The (011̄2) facet of rhombohedral Rh₂Te₃ in R3̄c, rhombohedral was studied in DFT (r2SCAN), where its E_surf equals 0.50 J/m2. orthorhombic Hf₃S₄ in Cmmm, orthorhombic was studied in DFT (r2SCAN), where its ħω_p (intraband, unscreened) equals 5.56 eV, its minimum unscreened plasma energy over polarizations equals 5.06 eV, its −Re(ε)/Im(ε) at a wavelength of 633 nm equals 1.4, its solar absorptance α_s (opaque) equals 34 %, its VLT (10 nm film) equals 56 % and its average interband dielectric loss factor ε″ over the 800–2500 nm band equals 19. Within DFT (r2SCAN), orthorhombic AlB₃C₃ in Pnma, orthorhombic is found to have an energy relative to competing phases of 68 meV/atom. monoclinic Ba₂Ca₃Pt₂ in C2/m, monoclinic was studied in DFT (r2SCAN), where its density of electronic states at ε_F equals 0.52 per eV per atom. RbTiO(PO4) in Pna21 was studied in r2SCAN+rVV10, where its G (polycrystalline average) equals 56.8 GPa, its tensile modulus (isotropic) equals 142 GPa, its isotropic Poisson's ratio equals 0.246, its C11 equals 173 GPa, its C12 equals 45.4 GPa and its C13 equals 51.1 GPa. Within HSE06 + SOC, hole transport in cubic RhSbS in P2₁3, cubic is found to have a thermoelectric power at 600 K and a carrier density of 1e+18 cm⁻³ of 640 μV K⁻¹, a thermoelectric power at 600 K and a carrier density of 1e+19 cm⁻³ of 443 μV K⁻¹, a thermoelectric power at 600 K and a carrier density of 1e+20 cm⁻³ of 253 μV K⁻¹ and a thermoelectric power at 600 K and a carrier density of 1e+21 cm⁻³ of 101 μV K⁻¹. Within DFT (r2SCAN), tetragonal Ti₃Pt₄Bi₂Sb₂ in I4̄2m, tetragonal is found to have an elastic shear modulus of 44.9 GPa, a tensile modulus of 120 GPa, a Poisson's ratio of 0.34, a ρ_calc of 10.8 g/cm^3, a modulus of hydrostatic compression of 124 GPa and a Ranganathan–Ostoja-Starzewski anisotropy index of 0.27. LiPbPuCl6 in P-31c was studied in r2SCAN+rVV10, where its m_e* (DOS) equals 11 mₑ, its electron effective density of states (Nc) at 300 K equals 9.3e+20 cm⁻³, its energy separation to the next conduction band of the same spin equals 0.00 eV, its energy of the opposite-spin conduction band minimum above the CBM equals 1.54 eV, its hole density-of-states effective mass equals 25 mₑ and its effective density of states in the valence band at 300 K equals 3.2e+21 cm⁻³. Within OFR2, tetragonal V₈Ni in I4/mmm, tetragonal is found to have a calculated E_gap of 0.00 eV. Within DFT (r2SCAN), monoclinic Ti₆C₅ in C2/m, monoclinic (remark: without LO-TO splitting) is found to have a maximum zone-center phonon frequency (no LO-TO splitting) of 725 1/cm. Within hybrid DFT (HSE06), hexagonal FeB in P6̄m2, hexagonal is found to have an electronic density of states near the Fermi level (within about 0.2 eV) of 0.269 states/eV per atom and an average v_F of 5.766 10⁵ m/s. Within SevenNet-l3i5 (machine-learned potential), MgPb3S2Se2 in R-3m is found to have a C44 of 35.43 GPa, a VRH Poisson's ratio of 0.311, a polycrystalline longitudinal elastic wave velocity v_l of 3.502 km/s, a transverse elastic wave velocity in the polycrystal of 1.834 km/s and an elastic Debye temperature θ_D of 205.9 K. Within DFT (r2SCAN), tetragonal BeCN₂ in I4̄m2, tetragonal (remark: signs depend on the cell's orientation) is found to have a NLO coefficient d31 of -0.88 pm/V. Within DFT (r2SCAN), orthorhombic Mn₃Zn₂Ge₅ in P2₁2₁2₁, orthorhombic is found to have a ρ_calc of 6.95 g/cm^3, an energy relative to competing phases of 209 meV/atom, a cohesion energy of 3.09 eV per atom and a density of states at the Fermi level of 0.39 per eV per atom. A nanosheet of monoclinic Cu₂TiTe₃ in P2₁/m, monoclinic (1-layer slab) was studied in r2SCAN+D3(BJ), where its cleavage energy E_cl equals 0.40 J/m2. Within r2SCAN shifted to the HSE06 gap, CeScO2Se in P4mm is found to have a direct absorption edge (α = 1 μm⁻¹) of 3.47 eV, a calculated offset of the absorption onset above the band gap of 0.27 eV, a direct absorption edge (α = 10 μm⁻¹) of 5.34 eV, an absorption coefficient at 589 nm from direct transitions of 0.00 per μm and a η_max of an ideal 0.5 μm thick solar cell (direct transitions only) of 1.2 %. Within DFT (r2SCAN), monoclinic Sc₃Au₂Al₄ in C2/m, monoclinic is found to have an interband ε_2 at 0.5 eV of 78, an interband ε_2 at 0.75 eV of 49, an interband ε_2 at 1 eV of 29, an interband ε_2 at 1.25 eV of 27, an interband ε_2 at 1.5 eV of 22 and an interband ε_2 at 2 eV of 15. monoclinic InGa₂As₃ in Cc, monoclinic was studied in r2SCAN+rVV10, where its stiffness coefficient c44 equals 35.7 GPa, its stiffness coefficient c55 equals 35.0 GPa, its stiffness coefficient c66 equals 43.6 GPa, its stiffness coefficient c15 equals 11.9 GPa, its stiffness coefficient c25 equals -11.4 GPa and its stiffness coefficient c35 equals 0.2 GPa. Sr2ScTaO6 in R-3 was studied in SevenNet-0+D3(BJ) (machine-learned potential), where its wavenumber of the lowest-lying optical phonon at the Brillouin zone centre (negative if imaginary) equals -26.95 1/cm. CuAg3Hg2Si2S8 in P1 was studied in evGW0@r2SCAN, where its calculated E_g (direct) equals 1.339 eV. hexagonal Zr₅Bi₃ in P6₃/mcm, hexagonal was studied in DFT (r2SCAN), where its μ_0M equals 0.083 T and its spin polarisation at the Fermi level equals 20 %. trigonal ordered Na₀.₅Li₀.₅CdAlF₆ in P312, trigonal was studied in a hybrid's calculation of manganese's light (HSE06 ΔSCF on r2SCAN+U's structure, scaled to measurement), where its E_em(Mn²⁺) equals 2.53 eV. orthorhombic Am₂O₂(CO₃) in Cmcm, orthorhombic was studied in DFT (r2SCAN), where its Am 6d orbital occupancy per atom equals 1.1, its DOS-weighted average of E − E_VBM over occupied Am 6d states equals -4.72 eV, its Am 5f orbital occupancy per atom equals 6.2, its DOS-weighted average of E − E_VBM over occupied Am 5f states equals -0.81 eV, its C 2p orbital occupancy per atom equals 1.4 and its DOS-weighted average of E − E_VBM over occupied C 2p states equals -8.55 eV. The Ge_{N} defect in orthorhombic BeGeN₂ in Pna2₁, orthorhombic (4a position with (x, y, z) = (0.09, 0.63, 0.39)) was studied in r2SCAN with HSE06 band edges (remark: further charges may be stable), where its unpaired-electron count n_unp at a net charge of +3 equals 0.00, its unpaired-electron count n_unp at a net charge of +2 equals 1, its unpaired-electron count n_unp at a net charge of +1 equals 0.00, its unpaired-electron count n_unp at a net charge of 0 equals 1 and its unpaired-electron count n_unp at a net charge of -1 equals 0.00.